First-principles data

compound & symmetry & system & lab value & method & remark & result \\
\hline
C16F8I2 & P2_1/c, No. 14 & - & volume 15.33 Å³/atom (123 K, diffraction) & rVV10 & - & volume 15 A^3/atom \\
SnCoS & Pmn2_1, No. 31 & - & - & HSE06 hybrid DFT & - & calculated electronic band gap 0.0 eV \\
CoCuRbCl4 & P2_1/m, No. 11 & - & - & r²SCAN+U+rVV10 & - & net magnetization 0.0 μB per atom \\
Al10Si2O19 & Pm, No. 6 & - & - & r2SCAN meta-GGA & - & net magnetization 0.0 μB per atom \\
ordered Sn0.6Si0.3Ge0.1 & R3m, No. 160 & at 1.5 GPa & - & DFT (PBEsol) & - & volume 28 A^3/atom \\
GaPtPdBa & R3m, No. 160 & - & - & r2SCAN meta-GGA & - & elastic shear modulus 23.2 GPa; E-modulus 62.2 GPa; Poisson's coefficient ν 0.34; density ρ 8.95 g/cm3; hydrostatic bulk modulus 64.6 GPa; elastic anisotropy (universal index) 0.54 \\
ZnAg2SiS3Se & Cm, No. 8 & - & - & MACE-MPA-0 (machine-learned potential) & without LO-TO splitting & top zone-centre optical mode 454 cm-1 \\
Bi2SrO4 & R-3m, No. 166 & electrons as charge carriers & - & r²SCAN with spin–orbit coupling & - & 900 K Seebeck coefficient when doped to 1e+18 carriers per cubic centimeter -792 uV/K; 900 K Seebeck coefficient when doped to 1e+19 carriers per cubic centimeter -594 uV/K; 900 K Seebeck coefficient when doped to 1e+20 carriers per cubic centimeter -395 uV/K; 900 K Seebeck coefficient when doped to 1e+21 carriers per cubic centimeter -195 uV/K \\
FeTlRb2F6 & P2_1/c, No. 14 & - & - & HSE06 hybrid DFT & - & largest sphere-integrated Fe moment magnitude 4.12 μ_B \\
Co11Dy3B4 & P6/mmm, No. 191 & - & - & r2SCAN meta-GGA & - & density ρ 9.28 g/cm3 \\
ZrSc2Ba3O9 & P-3m1, No. 164 & +3% biaxial strain in the (11-20) plane & - & MACE-MPA-0 (machine-learned potential) & - & minimum optical phonon frequency ω_min at the Γ point (imaginary modes negative) 66.13 cm-1 \\
Nb3Ca2RbO10 & P4/mmm, No. 123 & electrons as charge carriers & - & r²SCAN with spin–orbit coupling & - & 900 K Seebeck coefficient when doped to 1e+18 carriers per cubic centimeter -605 uV/K; 900 K Seebeck coefficient when doped to 1e+19 carriers per cubic centimeter -408 uV/K; 900 K Seebeck coefficient when doped to 1e+20 carriers per cubic centimeter -220 uV/K; 900 K Seebeck coefficient when doped to 1e+21 carriers per cubic centimeter -63 uV/K \\
Pb2Ba3Cl10 & R-3m, No. 166 & - & - & r²SCAN shifted to the HSE06 gap with spin–orbit coupling & - & long-wavelength index of refraction 1.88; electronic contribution to the dielectric constant 3.54; real refractive index (589 nm) 1.93; birefringence Δn at long wavelengths 0.003; birefringence value (Δn) at λ = 589 nm 0.002; Abbe number 23 \\
Mn2GeAl & P4/mmm, No. 123 & - & - & r2SCAN meta-GGA & - & DOS within ~0.2 eV of EF 0.745 states/eV per atom; average Fermi velocity 3.197 10⁵ m/s; electron spin polarization in an energy window around EF 13.09 %; highest spin moment of any atom 2.411 μ_B \\
CrFe2GaC & P4/mmm & - & - & r2SCAN meta-GGA & - & plasma frequency 2.71 eV; vF,rms 2.30 ×10⁵ m/s; ρ0 × λ 16.8 ×10⁻¹⁶ Ω m²; plasma frequency along the direction where it is lowest 2.64 eV; maximum Drude plasma frequency 2.85 eV; electrical resistivity times electron mean free path (ρ·λ) for transport along the best axis 14.5 ×10⁻¹⁶ Ω m² \\
Sn2AuPd3 & P-3m1, No. 164 & - & - & r2SCAN meta-GGA & - & DOS at the Fermi level (SOC included) 0.38 per eV per atom \\
La3Y2NbN6 & C2/m & - & - & r2SCAN meta-GGA & - & interband contribution to ε2 at 0.5 eV 24; interband contribution to ε2 at 0.75 eV 8.4; interband contribution to ε2 at 1 eV 4.1; interband contribution to ε2 at 1.25 eV 2.6; interband contribution to ε2 at 1.5 eV 1.7; interband contribution to ε2 at 2 eV 1.6 \\
HfMo2/GaN(10-10) Schottky contact & - & - & - & r²SCAN with HSE06 band edges & this method failed its lab check & barrier height ΦBn 0.75 eV; barrier height ΦBp 2.41 eV \\
VSe2 & R3m & at 3 GPa & - & MGGAC & - & net magnetization 0.3 μB per atom \\
Ga5In2Mg4 & P2/m, No. 10 & - & - & r2SCAN meta-GGA & - & free-carrier plasma energy without interband screening 7.19 eV; minimum unscreened plasma energy over polarizations 6.12 eV; energy of the lowest plasmon mode 12.74 eV; −ε1/ε2 at 633 nm 2.0; solar absorptance of an opaque sample 14 %; T_lum (film thickness 10 nm) 17 % \\
Nb4O5 & P4_2/nmc, No. 137 & Ru atom occupying a Nb lattice site, 1 in 16 & - & DFT-LDA & - & DOS within ~0.4 eV of EF 0.320 states/eV per atom \\
Fe2HoBaO5 & Pmma, No. 51 & - & - & HSE06 hybrid DFT & 4f levels left out & calculated electronic band gap 2.0 eV \\
Mn4RuGe & Cmmm & - & - & r2SCAN meta-GGA & - & elastic shear modulus 46 GPa; E-modulus 122 GPa \\
Ga4Ti2Y & I4/mmm, No. 139 & neutral vacant Ga site, Ga-rich & - & r2SCAN meta-GGA & - & E_f (unrelaxed) 2.29 eV; total magnetic moment change ΔM 0.0 μ_B \\
amorphous Ba-Hf-O (cation ratio Ba:Hf = 50:50) & - & - & - & r²SCAN with HSE06's shift & a learned potential made the glass & calculated optical band gap (Tauc) 4.98 eV; optical constant n at 633 nm 1.917 \\
Ag2RhLa8 & C2/m, No. 12 & - & - & r2SCAN meta-GGA & - & interband contribution to ε2 at 3 eV 10; interband contribution to ε2 at 5 eV 4.5 \\
CoNi & R-3m & - & - & r2SCAN meta-GGA & - & number of electrons in occupied 3d states per Co atom 7.8; occupied Co 3d band centre relative to EF -2.88 eV; number of electrons in occupied 3d states per Ni atom 8.8; occupied Ni 3d band centre relative to EF -2.38 eV \\
VRb2OF5 & I4mm, No. 107 & - & - & r2SCAN meta-GGA & - & elastic stiffness constant C11 32.5 GPa; elastic stiffness constant C12 13.8 GPa; elastic stiffness constant C13 14.8 GPa; elastic stiffness constant C33 28.5 GPa; elastic stiffness constant C44 8.5 GPa; elastic stiffness constant C66 7.1 GPa \\
double perovskite OsYBa2O6 & - & - & - & r2SCAN meta-GGA & - & mean Bader charge on barium atoms 1.58 e; mean Bader charge on yttrium atoms 2.19 e; mean Bader charge on osmium atoms 2.35 e; mean Bader charge on oxygen atoms -1.28 e \\
La3NiAl3Sn2 & P-62m & - & - & r2SCAN meta-GGA & - & volume 25 A^3/atom \\
Cu2CoF8 & P-1 & - & - & r²SCAN+U+rVV10 & - & mean Bader charge on copper atoms 1.62 e; mean Bader charge on cobalt atoms 2.01 e; mean Bader charge on fluorine atoms -0.66 e \\
ZnAlAsSe & P-3m1 & - & - & HSE06 hybrid DFT & - & calculated electronic band gap 0.2 eV \\